Computed values

hybrid DFT (HSE06) gives WGe2 (space group I4/mmm) (+1% uniaxial strain along [110], other dimensions held) (remark: without LO-TO splitting) a maximum zone-center phonon frequency (no LO-TO splitting) of 282 cm^-1.

r²SCAN+U predicts that In2VO5 (space group Pna21) (remark: without LO-TO splitting) has a maximum zone-center phonon frequency (no LO-TO splitting) of 795 cm^-1.

MACE-MPA-0 (machine-learned potential) gives LiGeSb (space group P63mc) (remark: without LO-TO splitting) a maximum zone-center phonon frequency (no LO-TO splitting) of 244 cm^-1.

hybrid DFT (HSE06) gives SrCaBr2 (space group R-3m) (remark: without LO-TO splitting) a maximum zone-center phonon frequency (no LO-TO splitting) of 149 cm^-1.

DFT (r2SCAN) predicts that 8H-SiC (space group P63mc) (+1.5% uniaxial strain along [1-100]) (remark: without LO-TO splitting) has a maximum zone-center phonon frequency (no LO-TO splitting) of 959 cm^-1. When unstrained SiC (3C (zinc blende), F-43m) is measured, the highest zone-centre phonon is 797.5 cm⁻¹ (292 K, FTIR reflectance).

r²SCAN+U predicts that stoiberite (Cu5V2O10) (remark: without LO-TO splitting) has a maximum zone-center phonon frequency (no LO-TO splitting) of 983 cm^-1.

hybrid DFT (HSE06) gives Ti3S (space group Cmcm) (remark: without LO-TO splitting) a maximum zone-center phonon frequency (no LO-TO splitting) of 392 cm^-1.

DFT-PBEsol gives GeSi7C2 (space group R3m) (remark: without LO-TO splitting) a maximum zone-center phonon frequency (no LO-TO splitting) of 743 cm^-1.

PET-OMat-S (machine-learned potential) predicts that Fe3Al3Si (space group R-3m) (remark: without LO-TO splitting) has a maximum zone-center phonon frequency (no LO-TO splitting) of 455 cm^-1.

DFT (r2SCAN) predicts that Sc2RuAl3 (space group P63/mmc) (remark: without LO-TO splitting) has a maximum zone-center phonon frequency (no LO-TO splitting) of 477 cm^-1.

r²SCAN+rVV10 gives TlPbSbBr6 (space group P-31c) (remark: has imaginary modes; without LO-TO splitting) a maximum zone-center phonon frequency (no LO-TO splitting) of 184 cm^-1.

BEEF-vdW predicts that BiAsSe (space group C2/m) (at 2 GPa) (remark: without LO-TO splitting) has a maximum zone-center phonon frequency (no LO-TO splitting) of 212 cm^-1.